1. Fe₂LiO₁₀P₃ in P2₁/m: r2SCAN+U E_hull 0.0 meV/atom, calculated density 3.47 g/cm^3
2. Se in Cc: r2SCAN+rVV10 E_hull 138 meV/atom, energy of cohesion 2.56 eV/atom, calculated density 4.48 g/cm^3 [experiment: Se (P3121): cohesive energy = 2.35 eV per atom; Se (hexagonal chains, P3121): density = 4.81 g/cm³ (298 K)]
3. sodium phosphide NaP₂ in C2/m: r2SCAN E_hull 15 meV/atom, energy of cohesion 3.02 eV/atom, calculated density 2.21 g/cm^3
4. rubidium lithium gallium chloride RbLiGa₂Cl₈ in R-3: r2SCAN+rVV10 E_hull 0.0 meV/atom, energy of cohesion 3.32 eV/atom, calculated density 2.86 g/cm^3
5. rubidium potassium cadmium fluoride Rb₂KCdF₅ in Immm: r2SCAN E_hull 55 meV/atom, energy of cohesion 3.61 eV/atom, calculated density 3.87 g/cm^3
6. Mn₂O₅P in Pnma: r2SCAN+U E_hull 1 meV/atom, calculated density 3.87 g/cm^3
7. Hg3Sb2Br2 in P-1: r2SCAN+rVV10 E_hull 56 meV/atom, energy of cohesion 1.78 eV/atom, calculated density 7.10 g/cm^3, SOC-corrected formation energy -0.238 eV/atom
8. S₆SiV₃ in P6₃/mcm: r2SCAN E_hull 228 meV/atom, energy of cohesion 4.55 eV/atom, calculated density 3.78 g/cm^3
9. C₁₄H₂₀AuNS in P-1: r2SCAN+rVV10 E_hull 134 meV/atom, energy of cohesion 4.56 eV/atom, calculated density 2.11 g/cm^3, SOC-corrected formation energy -0.063 eV/atom
10. Y6IrI10 in P-1: r2SCAN+rVV10 E_hull 0.0 meV/atom, energy of cohesion 4.32 eV/atom, calculated density 5.29 g/cm^3, SOC-corrected formation energy -1.469 eV/atom
11. BiGeSbO6 in P-31c: r2SCAN E_hull 3 meV/atom, energy of cohesion 4.48 eV/atom, calculated density 7.23 g/cm^3, SOC-corrected formation energy -1.548 eV/atom
12. KNbO₇Se₂ in Cmc2₁: r2SCAN+rVV10 E_hull 0.0 meV/atom, energy of cohesion 4.76 eV/atom, calculated density 4.13 g/cm^3
13. C₂₆H₂₀CoN₁₀S₂ in C2/m: r2SCAN+rVV10 E_hull 224 meV/atom, energy of cohesion 5.16 eV/atom, calculated density 1.64 g/cm^3
14. Ag3PS4 in P-43n: r2SCAN E_hull 27 meV/atom, energy of cohesion 3.22 eV/atom, calculated density 4.83 g/cm^3
15. CuGe₄O₁₂Tb₂ in P-1: r2SCAN (remark: 4f levels left out) E_hull 21 meV/atom, calculated density 5.68 g/cm^3, total magnetization excluding 4f moments 0.00 μB per formula unit
16. rubidium actinium plutonium oxide Rb₂AcPuO₆ in Fm-3m: r2SCAN+U E_hull 1 meV/atom, calculated density 6.84 g/cm^3
17. magnesium telluride in P4₂/mnm: r2SCAN+rVV10 E_hull 38 meV/atom, energy of cohesion 3.15 eV/atom, calculated density 3.63 g/cm^3, SOC-corrected formation energy -0.982 eV/atom [experiment: MgTe (P63mc): formation enthalpy = -208 kJ/mol (powder, tabulated experimental enthalpy); MgTe (phase not stated): cohesive energy = 571 kJ/mol (heats of formation); MgTe (wurtzite, P63mc): density = 3.86 g/cm³ (calculated (X-ray) density)]
18. C₆H₁₀CdN₄O₈S₂ in P2₁/c: r2SCAN+rVV10 E_hull 211 meV/atom, energy of cohesion 4.44 eV/atom, calculated density 2.32 g/cm^3
19. Ag2(HF)2(HF2)F2 in C2/c: r2SCAN E_hull 43 meV/atom, energy of cohesion 3.09 eV/atom, calculated density 3.43 g/cm^3
20. NaAuBr4 in P21/c: r2SCAN+rVV10 E_hull 0.0 meV/atom, energy of cohesion 2.56 eV/atom, calculated density 5.20 g/cm^3, SOC-corrected formation energy -0.744 eV/atom
21. Cs₃NbS₃Te in R3m: r2SCAN+rVV10 E_hull 53 meV/atom, energy of cohesion 3.96 eV/atom, calculated density 3.87 g/cm^3, SOC-corrected formation energy -1.355 eV/atom
22. In₂O₇Te₂ in C2/c: r2SCAN E_hull 96 meV/atom, energy of cohesion 4.02 eV/atom, calculated density 5.70 g/cm^3, SOC-corrected formation energy -1.349 eV/atom
23. perovskite rubidium copper trifluoride in I4/mcm: r2SCAN+U E_hull 0.0 meV/atom, calculated density 4.82 g/cm^3
24. cesium lithium silver fluoride Cs₂LiAgF₄ in I-4: r2SCAN E_hull 73 meV/atom, energy of cohesion 3.62 eV/atom, calculated density 4.89 g/cm^3
25. cesium rubidium strontium bromide Cs₂RbSr₂Br₇ in I4/mmm: r2SCAN+rVV10 E_hull 64 meV/atom, energy of cohesion 3.57 eV/atom, calculated density 3.54 g/cm^3
26. CaCm₂Te₄ in P2/m: r2SCAN+rVV10 E_hull 39 meV/atom, energy of cohesion 4.56 eV/atom, calculated density 7.02 g/cm^3, net magnetic moment 0.00 μB per formula unit, SOC-corrected formation energy -1.606 eV/atom
27. I₃K₃O₂Rb₄ in Immm: r2SCAN+rVV10 E_hull 9 meV/atom, energy of cohesion 2.82 eV/atom, calculated density 3.49 g/cm^3, SOC-corrected formation energy -1.465 eV/atom
28. potassium bismuth selenide K₂Bi₈Se₁₃ in C2/m: r2SCAN+rVV10 E_hull 0.0 meV/atom, energy of cohesion 3.11 eV/atom, calculated density 6.71 g/cm^3, SOC-corrected formation energy -0.519 eV/atom
29. Au₃BrCl₂Rb₆ in C2/m: r2SCAN+rVV10 E_hull 64 meV/atom, energy of cohesion 2.87 eV/atom, calculated density 4.52 g/cm^3, SOC-corrected formation energy -1.122 eV/atom
30. Rb6BiSb in P-6m2: r2SCAN+rVV10 E_hull 4 meV/atom, energy of cohesion 1.79 eV/atom, calculated density 3.57 g/cm^3, SOC-corrected formation energy -0.493 eV/atom
31. potassium calcium cerium telluride K₂CaCeTe₄ in P2/m: r2SCAN+rVV10 E_hull 34 meV/atom, energy of cohesion 3.84 eV/atom, calculated density 4.41 g/cm^3, SOC-corrected formation energy -1.536 eV/atom
32. CrNO in C2/m: r2SCAN E_hull 411 meV/atom, energy of cohesion 4.84 eV/atom, calculated density 5.41 g/cm^3